Task: estimate the PBE result for AcMo2Tc2Ge2 (Cmmm).
Answer: V/N 19.4 Å3/atom

Task: estimate the r²SCAN+rVV10 result for trigonal Br2C3Hf4 (P-3m1, #164).
Answer: V/N 16.2 Å3/atom

Task: estimate the PBEsol result for rhombohedral CdTe2Zn (R3m, #160).
Answer: V/N 31.1 Å3/atom

Task: estimate the r²SCAN+rVV10 result for tetragonal Na4S4Sn (P-421c, #114).
Answer: V/N 23.2 Å3/atom

Task: estimate the PBEsol result for O3-NaO2Rh (+3% biaxial strain in the (0001) plane).
Answer: V/N 11.1 Å3/atom
In the lab, unstrained NaO2Rh (R-3m) shows a volume of 10.75 Å³/atom (diffraction).

Task: estimate the optB86b-vdW result for monoclinic Na4PdSSe2 (C2/m, #12).
Answer: V/N 22.0 Å3/atom

Task: estimate the optB86b-vdW result for rhombohedral Bi2CdTe4 (R-3m, #166).
Answer: V/N 32.7 Å3/atom

Task: estimate the r²SCAN+U result for trigonal As2MnO6 (P-31m, #162).
Answer: V/N 10.5 Å3/atom

Task: estimate the PBE result for trigonal EuK2Pt2 (P-3m1, #164).
Answer: V/N 30.8 Å3/atom

Q: What does r2SCAN give for orthorhombic CuF2FeP2Sr2 (Pccm, #49)?
A: The V/N is 17.2 Å3/atom.

Q: What does PBEsol give for tetragonal CdSe2Zn (P-4m2, #115)?
A: The V/N is 25.2 Å3/atom.

Q: What does r²SCAN+rVV10 give for monoclinic Au2Cu3Na5O10 (C2/m, #12)?
A: The V/N is 12.0 Å3/atom.

Q: What does r2SCAN give for fluorite-type H2Lu (Fm-3m, #225)?
A: The V/N is 10.4 Å3/atom.
In experiments on H2Lu (Fm-3m), the volume is 10.62 Å³/atom (diffraction).

Q: What does PBE give for cubic MnNiO6Tl2 (Fm-3m, #225)?
A: The V/N is 11.2 Å3/atom.

Q: What does r2SCAN give for hexagonal InS2Ta (P-6m2, #187)?
A: The V/N is 20.9 Å3/atom.

Task: estimate the LDA result for Ti2HfC2N (I4mm).
Answer: V/N 10.4 Å3/atom

Task: estimate the r²SCAN+rVV10 result for alpha-AlNaO2 (R-3m, #166).
Answer: V/N 9.3 Å3/atom

Task: estimate the r2SCAN result for tetragonal IrLiSc2 (P4/mmm, #123).
Answer: V/N 17.4 Å3/atom

Q: What does rSCAN give for wurtzite CdSe (at 4 GPa)?
A: The V/N is 26.9 Å3/atom.
Experiment gives CdSe (P63mc) at ambient pressure a volume of 28.05 Å³/atom (diffraction).

Q: What does r²SCAN+rVV10 give for trigonal Br3Mn (P-31m, #162)?
A: The V/N is 27.0 Å3/atom.

Q: What does r2SCAN give for D022 Al3Ti?
A: The V/N is 15.7 Å3/atom.

Task: estimate the PBEsol result for MgCd2Te3 (I-4m2).
Answer: V/N 33.9 Å3/atom

Task: estimate the r2SCAN result for orthorhombic Ge2KN3 (Cmc21, #36).
Answer: V/N 13.1 Å3/atom

Task: estimate the r2SCAN result for Rh2CdIn (P4/mmm).
Answer: V/N 16.3 Å3/atom